Calculated properties

formula  space group  system  theory  remark  result  experiment
C10H24N2NiO6  C2  at 3 GPa  SCAN  -  computed E_g 3.29 eV  -
Ca2Cu2Ge3  Cmcm  -  r2SCAN  -  real dielectric function ε_1(633 nm) 10; imaginary part of the relative permittivity at 633 nm 12  -
RaLa2Cr2TiO9  Cmmm  -  r2SCAN + spin-orbit coupling  -  Cr orbital magnetic moment (spin quantization axis along b) -0.023 μ_B; local orbital moment on Cr for spin quantisation along the c axis -0.023 μ_B  -
CsXeF7  P2_13  -  r2SCAN  -  largest longitudinal piezoelectric stress constant 0.08 C/m2; longitudinal piezoelectric d constant maximised over direction 5.6 pC/N; largest shear piezoelectric strain coefficient 9.7 pC/N; unsigned hydrostatic piezo coefficient d_h 0.0 pC/N; largest longitudinal piezoelectric voltage constant 95.3 mV m/N; largest squared thickness coupling factor 0.4 %  -
Cu3YO4  Pm-3n  -  r2SCAN+U  -  L* 45; CIELAB a* (+ red, − green) -4; CIE b* -12; C* value in CIELAB color space 12  -
MoTlRbBr6  P-31c  -  HSE06  -  computed smallest direct band-gap energy E_g,dir 1.38 eV  -
plumboselite (Pb3O5Se)  -  -  r2SCAN+rVV10  -  m_h* (DOS) 2.5 mₑ; effective DOS N_v (T = 300 K) 1e+20 cm⁻³; energy offset between the first and second valence bands 0.32 eV  -
KZrSnF7  Pmna  -  r2SCAN  -  Zr–F nearest-neighbor distance 2.01 angstrom; Sn–F nearest-neighbor distance 2.13 angstrom; K–F nearest-neighbor distance 2.78 angstrom  -
crystalline TiV–a-ZrO2 interface, with 2 interfacial O atoms per nm²  -  -  r2SCAN  a learned potential made the glass  vacuum work function of the separated metal slab 4.079 eV; work of separation W_sep without relaxation 4.173 J m-2  -
Au4TiSc5  P4/mmm  -  r2SCAN  -  elastic shear modulus 33.5 GPa; modulus of elasticity 90.5 GPa; negative ratio of transverse to axial strain 0.35; volumetric mass density 8.91 g/cm3; bulk modulus of elasticity 101 GPa; A_U 2.3  -
stibnite Sb2S3  Pnma  P on S's site, site 4c at 0.38 0.25 0.56  r2SCAN+rVV10 with HSE06 band edges  -  (3+/+) CTL above the VBM 0.68 eV; (3+/+) CTL below the CBM 1.15 eV; (+/-) CTL above the VBM 0.83 eV; (+/-) CTL below the CBM 1.00 eV  -
Au2BaS2  I4_1/amd  -  r2SCAN+rVV10  -  E_hull 0.0 meV/atom; cohesive energy per atom 4.27 eV per atom; volumetric mass density 7.52 g/cm3; heat of formation with spin-orbit effects included -1.050 eV per atom  -
In2Au9Ba  R-3m  -  r2SCAN  -  plasma energy ħω_p 4.14 eV; v_F,rms 6.65 ×10⁵ m/s; product of resistivity and mean free path 21.1 ×10⁻¹⁶ Ω m²; lowest plasma frequency ω_p 3.87 eV; ħω_p (max) 4.62 eV; electrical resistivity times electron mean free path (ρ·λ) for transport along the best axis 17.3 ×10⁻¹⁶ Ω m²  -
4H-SiC  -  Zn_{i} diffusion, 2+ charge state  HSE06  this method missed its lab check  migration barrier in the (0 0 1) plane 1.36 eV  -
BiAgP2Se6  R-3  after r2SCAN+rVV10 structural relaxation  PBE0  -  computed E_g 2.66 eV  band gap = 1.4 eV (powder, 295 K, diffuse reflectance)
NdKS2  R-3m  Nd antisite on the K site (NdK), in the growth limit that most favours this defect  r2SCAN+rVV10 with HSE06 band edges  further charges may be stable  formation energy E_f of the defect with charge +2 for a Fermi level at the top of the valence band -4.54 eV; formation energy E_f of the defect with charge +1 for a Fermi level at the top of the valence band -1.64 eV; formation energy E_f of the defect with charge 0 for a Fermi level at the top of the valence band 1.43 eV  -
TiLiO2  C2/m  -  PBEsol  -  elastic shear modulus 117 GPa; modulus of elasticity 286 GPa  -
SrCaNi10  Pmmm  -  r2SCAN + spin-orbit coupling  -  MAE per unit volume 1.07 MJ/m³; E_MCA 0.11 meV per magnetic atom; anisotropy field 7.6 T; κ (magnetic hardness) 3.29; theoretical (BH)_max 25 kJ/m³; spin magnetisation 0.35 T  -
Ba6Te3SeS2  C2/m  N on Te's site, site 4g at 0 0.34 0  HSE06  -  (+/0) CTL above the VBM 0.75 eV; (+/0) CTL below the CBM 1.60 eV; (0/-) CTL above the VBM 1.39 eV; (0/-) CTL below the CBM 0.96 eV  -
GaSiS3  P-31m  -  HSE06  -  high-frequency dielectric constant 6.46; refr. index 2.54; optical anisotropy Δn 0.621; reflectance in the transparent region below the gap 0.190; α_e 15.4 Å³ per formula unit  -
Pt2Li5H9  I4/mcm  conduction electrons  HSE06 + spin-orbit coupling  -  thermopower S with 1e+18 carriers/cm³ at 900 K -408 uV/K; thermopower S with 1e+19 carriers/cm³ at 900 K -329 uV/K; thermopower S with 1e+20 carriers/cm³ at 900 K -150 uV/K  -
TaScO4  Pnc2  for T = 300 K  r2SCAN  -  phononic part of the thermal conductivity 9.4 W/m·K; lattice contribution to thermal conductivity in the isotopically pure limit 9.4 W/m·K; phonon thermal conductivity κ_ph in grains of size 100 nm 5.8 W/m·K; lattice heat diffusivity 3.5 mm²/s; volumetric specific heat at constant volume 2.66 MJ/(m³ K); anharmonic linewidth/frequency (heat-capacity-weighted, %) 1.6  -
NbKI3Cl3  R3m  -  r2SCAN+rVV10  -  E_hull 74 meV/atom; cohesive energy per atom 3.23 eV per atom; volumetric mass density 3.33 g/cm3; heat of formation with spin-orbit effects included -1.230 eV per atom  -
VLiSe2  R3m  +0.75% isotropic strain within the (0001) plane  r2SCAN  -  effective mass of electrons 1.01 mₑ  -